Calculations on Cu1 Na7 O10 Te2 in P$\bar{1}$, triclinic with r2SCAN yield a volume of 12.2 Å³/atom.
With r2SCAN, we obtain for As1 B2 P1 in P$\bar{4}$m2, tetragonal a volume of 12.6 Å³/atom.
With HSE06, we obtain for ordered Hg$_{0.5}$Zn$_{0.5}$Se in R3m, rhombohedral a volume of 26.2 Å³/atom.
With r2SCAN, we obtain for Mg1 O6 Re1 Sr2 in C2/m, monoclinic a volume of 12.2 Å³/atom. Experimentally, Mg1 O6 Re1 Sr2 (I4/mmm) has a volume of 12.30 Å³/atom (diffraction).
Calculations on lutetium polonide in Fm$\bar{3}$m, cubic with PBEsol yield a volume of 29.0 Å³/atom. When it is measured, the volume is 29.20 Å³/atom (diffraction).
With PET-OMat-S (machine-learned potential), we obtain for Sc6Ru3Pd2 in Immm a volume of 18.3 Å³/atom.
Calculations on Mg1 Ni1 O3 in R$\bar{3}$, rhombohedral with r²SCAN+rVV10 yield a volume of 9.2 Å³/atom.
With r2SCAN, we obtain for Bi1 Nb1 Ti2 in P4/mmm, tetragonal a volume of 18.9 Å³/atom.
Calculations on ordered GaP$_{0.25}$As$_{0.25}$Sb$_{0.5}$ in Amm2, orthorhombic (at 1 GPa) with SevenNet-0 (machine-learned potential) yield a volume of 25.3 Å³/atom.
With r2SCAN, we obtain for Y2RuSi2 in P4/mbm a volume of 19.1 Å³/atom.
Calculations on Hf3MoZn2 in Cmmm with r2SCAN yield a volume of 18.1 Å³/atom.
Calculations on Mn1 Zn6 in R$\bar{3}$m, rhombohedral with r2SCAN yield a volume of 14.8 Å³/atom.
Calculations on Al1 Ca1 Ga1 Zn2 in I$\bar{4}$m2, tetragonal with r2SCAN yield a volume of 18.8 Å³/atom.
Calculations on Be4SO3 in Amm2 (+2% biaxial strain in the (001) plane) with r2SCAN yield a volume of 9.1 Å³/atom.
Calculations on CaMgGe2O6 in C2/c with r2SCAN yield a volume of 12.2 Å³/atom.
With r2SCAN, we obtain for Co1 Pd3 in Pmm2, orthorhombic a volume of 14.3 Å³/atom.
With r2SCAN, we obtain for Fe3 Ga3 Mn2 in Pmmm, orthorhombic a volume of 12.9 Å³/atom.
With HSE06, we obtain for beryllium selenide in P4$_{2}$/mnm, tetragonal a volume of 17.9 Å³/atom.
With SCAN, we obtain for AlNbO4 in Cmmm (+1.5% uniaxial strain along [100]) a volume of 10.4 Å³/atom.
With r²SCAN+rVV10, we obtain for Au1 Hg1 Te2 in P2$_{1}$/c, monoclinic a volume of 27.3 Å³/atom.
With r2SCAN, we obtain for ordered Rb$_{0.5}$K$_{0.5}$Cl in R$\bar{3}$m, rhombohedral a volume of 33.5 Å³/atom.
With r²SCAN+rVV10, we obtain for xenon(II) bromide in P2$_{1}$/c, monoclinic a volume of 41.8 Å³/atom.
With r2SCAN, we obtain for a random solid solution of Mg$_{0.631}$Sn$_{0.369}$O in Fm$\bar{3}$m, cubic (remark: The cell didn't keep the structure that is given, since its atoms moved up to 1.9 Å from their sites and it was strained by 4%, so its values are those of a distorted form) a volume of 13.2 Å³/atom.
Calculations on Ag1 Rh1 Sc3 in Cmcm, orthorhombic with r2SCAN yield a volume of 19.4 Å³/atom.